First-principles data

r2SCAN-L gives CoPt2Cu3 (Pmmm) (+1% biaxial strain in the (001) plane) a theoretical band gap of 0.0 eV.
HISS gives Zr$_2$N$_2$Te (#164) a theoretical band gap of 0.0 eV.
r2SCAN+U predicts that SrHfVO5 (C2/c) has a theoretical band gap of 0.8 eV.
G0W0 with spin-orbit coupling predicts that LaAsS (#62) has a theoretical band gap of 0.7 eV.
HSE06+D3(BJ) gives NbHf$_2$S$_3$Te$_3$ (#156) ((0001) plane strained biaxially by -3%, remaining dimensions unchanged) a theoretical band gap of 0.0 eV.
DFT-r2SCAN gives Ta$_2$O$_3$F$_3$ (#166) a theoretical band gap of 0.0 eV.
DFT-r2SCAN gives Zn$_2$ScY$_3$ (#26) a theoretical band gap of 0.0 eV.
DFT-PBEsol gives Cs4Na4PoTe3 (I4mm) a theoretical band gap of 1.8 eV.
CAM-B3LYP predicts that KAgO2 (C2/c) has a theoretical band gap of 6.1 eV.
DFT-HSE06 predicts that Ba$_8$P$_4$OF$_2$ (#139) has a theoretical band gap of 1.3 eV.
DFT-r2SCAN gives ZrSc (#62) a theoretical band gap of 0.0 eV.
DFT-HSE06 predicts that NpInCaCl$_6$ (#163) has a theoretical band gap of 3.8 eV.
DD-RSH-CAM gives Na$_2$ZrO$_3$ (sodium zirconate) (#15) a theoretical band gap of 7.4 eV.
DFT-HSE06 predicts that C$_7$H$_5$Cl$_2$FN$_2$O$_3$ (#2) has a theoretical band gap of 4.9 eV.
DFT-HSE06 predicts that Al$_4$Ga$_3$Zn (#44) has a theoretical band gap of 0.0 eV.
DFT-HSE06 gives an YKTe$_2$(10$\bar{1}$0) slab (#166) (d$_{slab}$ = 12.8 Å) a theoretical band gap of 0.0 eV.
Measurements on Cu2NiSnSe4 (I-4) find a band gap of 1.1 eV (powder, diffuse reflectance). DFT-HSE06 predicts that Cu$_2$NiSnSe$_4$ (CNTSe) (#5) has a theoretical band gap of 0.6 eV.
DFT-r2SCAN predicts that MgCuBa$_2$Sb$_2$F$_{14}$ (#2) has a theoretical band gap of 1.5 eV.
revM11 predicts that Al$_3$In$_3$Sb$_2$As$_4$ (#156) (at a pressure of 4 GPa) has a theoretical band gap of 5.3 eV.
Experimentally, unstrained Ni2B (I4/mcm) has a band gap of 0 eV (metallic, no gap). HISS gives Ni$_2$B (dinickel boride) (#140) (+1.2% uniaxial strain parallel to [001]) a theoretical band gap of 0.0 eV.
DFT-HSE06 predicts that PdSeBr$_2$ (#2) has a theoretical band gap of 1.8 eV.
In experiments on InSb (F-43m), the band gap is 0.16 eV. DFT-HSE06 gives InSb (indium antimonide) (#136) a theoretical band gap of 0.4 eV.
rSCAN predicts that SnPb$_4$S$_4$Te (#160) has a theoretical band gap of 0.5 eV.
DFT (LDA) predicts that HgNa$_2$K$_2$As$_2$ (#166) has a theoretical band gap of 0.7 eV.